DFT results

CsRbB2F8 in R-3m, No. 166 was studied in DFT (r2SCAN), where its electron mass m* in the basal (ab) plane equals 0.59 m₀ and its electron m* (∥ c) equals 0.55 m₀.
Within DFT (r2SCAN), BiCaBaSbO6 in P222, No. 16 is found to have a density ρ of 6.75 g/cm^3.
Within hybrid DFT (HSE06), MoBa3O6 in C2/m, No. 12 is found to have an a-axis lattice constant of 10.48 Å, a unit-cell edge length b of 6.089 Å, a unit-cell edge length c of 6.280 Å, a density ρ of 5.992 g/cm^3, a mean nearest-neighbor separation of 2.135 Å and an angle between the a and c axes of the conventional cell of 123.3 deg.
Zn7AuPt2 in P3m1, No. 156 was studied in DFT (r2SCAN), where its reflectivity at 450 nm equals 60 %, its reflectivity at 550 nm equals 78 %, its reflectivity at 633 nm equals 85 % and its reflectivity at 650 nm equals 85 %.
Within DFT (r2SCAN), juangodoyite Na2CuC2O6 (at 300 K) is found to have a cubic anharmonicity of the forces at classical thermal amplitudes as a percentage of the harmonic term of 14.
Within DFT (r2SCAN), GaZnCu6 in P-6m2, No. 187 is found to have a temperature coefficient of resistivity at room temperature of 0.36 % per K, an electrical resistivity at 77 K of 0.71 μΩ cm, an electrical resistivity ρ at room temperature of a 8 nm wire oriented along the most favourable of the three axes of 11 μΩ cm, a current-weighted electron mean free path at room temperature of 21 nm, a Drude scattering time τ at room temperature of 18 fs and an electronic thermal conductivity LσT at room temperature (Wiedemann–Franz) of 160 W m⁻¹ K⁻¹.
Within DFT (r2SCAN), lanthanum(III) tungstate in C2/c, No. 15 is found to have a bulk modulus of 63 GPa. Experiment gives it a bulk modulus of 63.4 GPa (powder, diamond-anvil-cell XRD to 6 GPa).
Within DFT (r2SCAN), Ga2ZnCuRh4 in P4/mmm, No. 123 (P4/mmm order with 67% unlike pairs) is found to have an a-axis lattice constant of 4.219 Å, a unit-cell edge length c of 5.964 Å, a density ρ of 10.63 g/cm^3 and a mean nearest-neighbor separation of 2.582 Å.
Li4FeN2 in P-1 was studied in DFT (r2SCAN), where its elastic constant C45 equals 3.8 GPa, its elastic constant C46 equals 8.5 GPa and its elastic constant C56 equals -2.6 GPa.
InZn2Sc in P4/mmm, No. 123 was studied in DFT (r2SCAN), where its E_f equals -0.33 eV per atom.
Holes in ZnBe2Te3 in Cc was studied in r²SCAN with spin–orbit coupling, where its thermoelectric power at 900 K and a carrier density of 1e+18 cm⁻³ equals 605 μV/K, its thermoelectric power at 900 K and a carrier density of 1e+19 cm⁻³ equals 408 μV/K, its thermoelectric power at 900 K and a carrier density of 1e+20 cm⁻³ equals 220 μV/K and its thermoelectric power at 900 K and a carrier density of 1e+21 cm⁻³ equals 82 μV/K.
Pb2CGe in R3m, No. 160 was studied in PBEsol+D3(BJ), where its density of states N(E) averaged over approximately EF ± 0.2 eV equals 0.235 states/eV per atom.
C6H4HgN4S2 in C2/c, No. 15 was studied in r²SCAN+rVV10, where its bulk/shear modulus ratio equals 1.87, its longitudinal speed of sound equals 2.98 km/s, its transverse wave speed cT equals 1.67 km/s, its Debye-averaged speed of sound equals 1.85 km/s, its θ_Debye equals 233 K and its theoretical minimum κL equals 0.63 W m⁻¹ K⁻¹.
normal spinel magnesium indate was studied in GW (G0W0 from r²SCAN), where its theoretical E_gap equals 3.72 eV.
An oxygen-on-phosphorus substitution in hexagonal trilithium phosphide was studied in DD-RSH-CAM, where its donor level (1+/0) above Ev equals 1.65 eV and its donor level (1+/0) below Ec equals 0.04 eV.
Within DFT (PBEsol), YK2O6I in Fm-3m, No. 225 (+2% biaxial strain in the (001) plane) is found to have a theoretical smallest valence-to-conduction band gap at the same k-point of 1.991 eV.